Simulation summary

With PET-OMAD-S (machine-learned potential), we obtain for cubic InP (F-43m, No. 216) (under 2 GPa pressure) (remark: without LO-TO splitting) a highest Γ-point phonon frequency of 307 cm^-1. As measured, InP (zinc blende, F-43m) at ambient pressure has a highest zone-centre phonon of 305 cm⁻¹ (single crystal, 300 K, Raman scattering).
Calculations on HfWCN (P3m1, No. 156) with PET-OMAD-S (machine-learned potential) (remark: without LO-TO splitting) yield a highest Γ-point phonon frequency of 724 cm^-1.
Calculations on TiS (P-6m2) with LDA (remark: without LO-TO splitting) yield a highest Γ-point phonon frequency of 397 cm^-1.
With r²SCAN, we obtain for B2 MgY (uniaxially strained by +2.4% along [110], zero transverse strain) (remark: without LO-TO splitting) a highest Γ-point phonon frequency of 231 cm^-1.
With r2SCAN+rVV10, we obtain for BaSrBr4 (Pmc2_1, No. 26) (remark: without LO-TO splitting) a highest Γ-point phonon frequency of 149 cm^-1.
Calculations on Rb2PbCl6 (Fm-3m, No. 225) with PBEsol (remark: without LO-TO splitting) yield a highest Γ-point phonon frequency of 274 cm^-1.
Calculations on NbVMo (I4mm, No. 107) with r²SCAN (remark: without LO-TO splitting) yield a highest Γ-point phonon frequency of 259 cm^-1.
With PBEsol, we obtain for cubic ZnSe (remark: without LO-TO splitting) a highest Γ-point phonon frequency of 210 cm^-1. As measured, ZnSe (F-43m) has a highest zone-centre phonon of 205 cm⁻¹ (zinc blende, powder, 300 K, Raman scattering).
Calculations on CsRa2LuS4 (Cmmm) with r2SCAN+rVV10 (remark: without LO-TO splitting) yield a highest Γ-point phonon frequency of 261 cm^-1.
With PET-OMAD-S (machine-learned potential), we obtain for MgGeSe3 (R-3, No. 148) (remark: without LO-TO splitting) a highest Γ-point phonon frequency of 264 cm^-1.
Calculations on stishovite (SiO2) (P4_2/mnm, No. 136) with PBEsol (remark: without LO-TO splitting) yield a highest Γ-point phonon frequency of 927 cm^-1. As measured, it has a highest zone-centre phonon of 967 cm⁻¹ (rutile (stishovite), Raman scattering).
With MACE-MPA-0 (machine-learned potential), we obtain for La3YN (Pm-3m, No. 221) (remark: without LO-TO splitting) a highest Γ-point phonon frequency of 142 cm^-1.
With PBEsol, we obtain for Ti2HfCN2 (P3m1, No. 156) (remark: without LO-TO splitting) a highest Γ-point phonon frequency of 648 cm^-1.
With PET-OMAD-S (machine-learned potential), we obtain for OsO2 (P4_2/mnm, No. 136) (+3% biaxial (001) strain at constant perpendicular cell length) (remark: without LO-TO splitting) a highest Γ-point phonon frequency of 626 cm^-1. In the lab, unstrained OsO2 (P42/mnm) shows a highest zone-centre phonon of 725 cm⁻¹ (single crystal, 295 K, Raman).
With PBEsol, we obtain for MgInAlO4 (R3m, No. 160) (remark: without LO-TO splitting) a highest Γ-point phonon frequency of 703 cm^-1.
Calculations on α-B with PBEsol (remark: without LO-TO splitting) yield a highest Γ-point phonon frequency of 1183 cm^-1.
With PBEsol, we obtain for AlB2-type HfB2 (P6/mmm, No. 191) (remark: without LO-TO splitting) a highest Γ-point phonon frequency of 820 cm^-1.
With PET-OMAD-S (machine-learned potential), we obtain for Lu (P6_3/mmc, No. 194) (uniaxial [0001] strain of +2%) (remark: without LO-TO splitting) a highest Γ-point phonon frequency of 104 cm^-1.
With PET-OMAD-S (machine-learned potential), we obtain for NaSn (P4/mmm, No. 123) (remark: without LO-TO splitting) a highest Γ-point phonon frequency of 169 cm^-1.
Calculations on K2PdC2 (P-3m1) with PET-OMAD-S (machine-learned potential) (remark: without LO-TO splitting) yield a highest Γ-point phonon frequency of 1818 cm^-1. Experiment gives K2PdC2 (P-3m1) a highest zone-centre phonon of 1850 cm⁻¹ (powder, Raman).
Calculations on Ta2WCu (P4/mmm, No. 123) with PBEsol (remark: without LO-TO splitting) yield a highest Γ-point phonon frequency of 196 cm^-1.
With r²SCAN, we obtain for K2SiF6 (P-3m1) (remark: without LO-TO splitting) a highest Γ-point phonon frequency of 721 cm^-1. Measurements on K2SiF6 (Fm-3m) find a highest zone-centre phonon of 740 cm⁻¹ (powder, infrared absorption in Nujol mull).
Calculations on B2 RuAl (under 12 GPa pressure) with PET-OMAD-S (machine-learned potential) (remark: without LO-TO splitting) yield a highest Γ-point phonon frequency of 352 cm^-1.
Calculations on Hf2ZrS6 (C2/m, No. 12) with SevenNet-l3i5+D3(BJ) (machine-learned potential) (remark: without LO-TO splitting) yield a highest Γ-point phonon frequency of 339 cm^-1.